Within r2SCAN+rVV10, tetragonal ThSbTe (P4/nmm) is found to have a ρ of 8.90 g/cm3, a decomposition energy (negative if stable) of -48 meV per atom, an energy of cohesion of 5.07 eV atom⁻¹ and a DOS(E_F) of 0.41 per eV per atom.

hexagonal Rh3BaB2 (P6/mmm) was studied in DFT-r2SCAN, where its volume per atom equals 14.1 Å³ per atom.

Within r2SCAN+rVV10, rhombohedral Pb2BaAs2 (R-3m) is found to have a net magnetization of 0.00 μB per atom.

CsCl-type AuLu was studied in DFT-PBE, where its electronic DOS in a window of about ±0.2 eV centered on the Fermi energy equals 0.479 states/eV per atom, its ⟨v_F⟩ equals 7.144 10⁵ m/s, its Drude ħω_p (rms average over x, y and z) equals 5.899 eV and its ρ_0λ averaged over transport directions equals 11.38 10⁻¹⁶ Ω m².

Within DFT-PBEsol, Heusler AlPd2Zr (Fm-3m) is found to have a volume per atom of 16.3 Å³ per atom.

Within PBEsol, Reuss's bound at 300 K, KW2O6 (P4/mmm) is found to have a PBEsol Reuss bulk modulus K_R at 300 K of 227.2 GPa.

Y2C (R-3m) was studied in DFT-r2SCAN, where its minimum optical phonon frequency ω_min at the Γ point (imaginary modes negative) equals 129.2 cm-1.

trigonal CaAs2O6 (P-31m) (fixed CaSb2O6 cell) was studied in WC, where its computed smallest direct gap equals 1.688 eV.

tetragonal Bi4PbHg3Li2 (P4/mmm) was studied in r2SCAN+rVV10, for the best-conducting or the mean polarisation, where its E_pl of the lowest plasmon mode (best-conducting or average polarization) equals 5.33 eV.

monoclinic AgMg7 (C2/m) was studied in DFT-r2SCAN, where its volume per atom equals 21.2 Å³ per atom.

spinel zinc gallium oxide was studied in HSE06@PBE, where its computed smallest direct gap equals 4.450 eV.

Within PBEsol+D3(BJ), antifluorite Li2Te (Fm-3m) is found to have a volume per atom of 20.9 Å³ per atom. Experiment gives Li2Te (Fm-3m) a volume of 22.93 Å³/atom (diffraction).

alpha-B2O3 (P3121) was studied in r2SCAN, quasi-harmonic to first order, where its r2SCAN-calculated average linear thermal expansivity at T = 300 K equals 14.4 ppm/K, its mean linear CTE (300–1000 K, r2SCAN) equals 15.8 ppm/K, its mode-averaged Grüneisen parameter at 300 K calculated with the r²SCAN functional equals 0.78 and its isochoric temperature derivative of pressure at 300 K from r2SCAN equals 1.73 MPa/K. Experimentally, B2O3 (amorphous) has a linear thermal expansion coefficient of 14.4 10⁻⁶/K and a Grüneisen parameter of 0.35 (293 K).

cubic IrNi4Te4 (Fm-3m) was studied in DFT-PBEsol, where its formation energy equals -0.09 eV atom⁻¹.

orthorhombic IrTe2Br (Pmma) was studied in r2SCAN+rVV10, where its computed band gap equals 0.10 eV.

Within DFT-r2SCAN, orthorhombic LiRbS (Pnma) is found to have a computed E_g (direct) of 3.20 eV.

Within DFT-r2SCAN, orthorhombic aluminum orthophosphate (AlPO4) (Fddd) is found to have a volume per atom of 20.9 Å³ per atom. Experimentally, AlPO4 (P3121) has a volume of 12.89 Å³/atom (diffraction).

Within DFT (LDA), a 2D sheet of molybdenum(IV) telluride (MoTe2) (bilayer, 0° twist, Te at the hollow site) (remark: doubtful) is found to have an electron affinity of 4.05 eV.

rhombohedral Ru6Ti5Sb3 (R3m) was studied in DFT-r2SCAN, where its ρ equals 8.63 g/cm3, its decomposition energy (negative if stable) equals 17 meV per atom, its energy of cohesion equals 5.60 eV atom⁻¹ and its DOS(E_F) equals 0.67 per eV per atom.

Within DFT-PBEsol, Al2AsSb (P-4m2) (remark: doubtful) is found to have a mean high-frequency relative permittivity of 11.27 and an orientationally averaged refractive index in the long-wavelength limit of 3.358.

hexagonal OsHf6Sb2 (P-62m) was studied in DFT-r2SCAN, where its ρ equals 13.15 g/cm3, its energy of cohesion equals 6.25 eV atom⁻¹ and its DOS(E_F) equals 0.61 per eV per atom.

The (10-10) surface plane of trigonal dicalcium nitride hydride (Ca2NH) (P-3m1) (t_film = 6.0 Å) was studied in HSE06@PBE, where its computed smallest direct gap equals 2.955 eV.

Fe2VO4 (Imma) was studied in r2SCAN+U+rVV10, where its ρ equals 5.04 g/cm3 and its decomposition energy (negative if stable) equals 7 meV per atom.

Within RPBE, cubic carbon (C) (Fd-3m) ((001)-plane biaxial strain: -1.6%) is found to have a strain energy E_s of 11.61 meV per atom and an average in-plane stress (tensile positive) of -19.18 GPa.